DFT results

| compound | space group | functional | remark | ΔH$_{f}$ [eV per atom] | experiment |
|---|---|---|---|---|---|
| MgCo$_{4}$Al$_{8}$ | I4/mmm | r2SCAN meta-GGA | - | -0.31 | - |
| Ga$_{2}$ZrO$_{3}$ | P2$_{1}$/m | r2SCAN meta-GGA | - | -2.29 | - |
| La(CN$_{2}$)F | Cmcm | rev-vdW-DF2 | - | -1.80 | - |
| HgGa$_{2}$Si$_{6}$Se$_{2}$ | P-3m1 | r²SCAN+rVV10 | - | -0.23 | - |
| BaSnSb$_{2}$S$_{6}$ | Cc | r2SCAN meta-GGA | - | -0.70 | - |
| MgTi$_{3}$ | P6$_{3}$/mmc | DFT (PBEsol) | - | 0.17 | - |
| K$_{2}$BaMo$_{2}$O$_{8}$ | R-3m | r2SCAN meta-GGA | - | -2.51 | - |
| CdThBr$_{6}$ | C2/m | PET-MAD-S 1.6+D3(BJ) (machine-learned potential) | - | -1.79 | - |
| orthorhombic EuF$_{3}$ | - | r2SCAN meta-GGA | - | -3.99 | formation enthalpy = -1638 kJ/mol |
| LiScF4 | I41/a | r2SCAN meta-GGA | - | -3.90 | - |
| YbPS$_{3}$ | P2$_{1}$/c | r2SCAN meta-GGA | - | -1.22 | - |
| PbHg$_{3}$SeTe$_{3}$ | R3m | DFT (PBEsol) | - | -0.12 | - |
| (NH4)2MnCl6 | I4/m | r²SCAN+U+rVV10 | - | -0.81 | - |
| Cs$_{3}$FeI$_{4}$BrF | Pc | r²SCAN+U | - | -1.53 | - |
| Tl$_{16}$Hg$_{7}$WTe$_{16}$ | Cm | r²SCAN+rVV10 | - | -0.16 | - |
| CuHg2GaSeS3 | P1 | vdW-DF-cx | - | -0.47 | - |
| orthorhombic PtSi | Pnma | DFT-LDA | - | -0.74 | formation enthalpy = -120 kJ/mol (298.15 K) |
| Cu(ClO$_{3}$)$_{2}$ | P2$_{1}$ | r²SCAN+U | - | -0.14 | - |
| BaIn$_{2}$Sn$_{4}$ | Cmmm | r2SCAN meta-GGA | - | -0.23 | - |
| Ti$_{3}$GaC$_{2}$ MAX phase | - | r²SCAN-L | doubtful: it includes the strain energy of another functional's geometry | -0.92 | - |
| Zr$_{4}$Ni$_{3}$Pt | Pmm2 | r2SCAN meta-GGA | - | -0.63 | - |
| Ce$_{8}$BiTh$_{3}$O$_{24}$ | P-3m1 | r2SCAN meta-GGA | - | -3.58 | - |
| BaSn$_{3}$Te$_{4}$ | Cmmm | r²SCAN+rVV10 | - | -0.68 | - |
| Sr$_{3}$SnTe$_{4}$ | R-3m | r²SCAN+rVV10 | - | -1.57 | - |
| Al$_{2}$TiV$_{2}$O$_{10}$ | P-1 | r²SCAN+U | - | -2.83 | - |
| Zr$_{3}$Ni$_{4}$As$_{4}$ | Pm | r2SCAN meta-GGA | - | -0.85 | - |
| MnPbO$_{3}$ | R-3 | BLYP | doubtful: it includes the strain energy of another functional's geometry | -1.62 | - |
| KRuTeO$_{6}$ | P312 | DFT (PBEsol) | not the ground state | -1.19 | - |
| Na2Ga2GeS6 | Fdd2 | r²SCAN0 | - | -1.02 | - |
| Li3AlN2 | Ia-3 | r2SCAN meta-GGA | - | -0.99 | formation enthalpy = -568 kJ/mol (298 K, calorimetry) |
| Ba$_{2}$Fe$_{2}$As$_{4}$O$_{11}$ | I4/mcm | r²SCAN+U | - | -1.99 | - |
| NaAuS | C2/m | r2SCAN meta-GGA | - | -0.76 | - |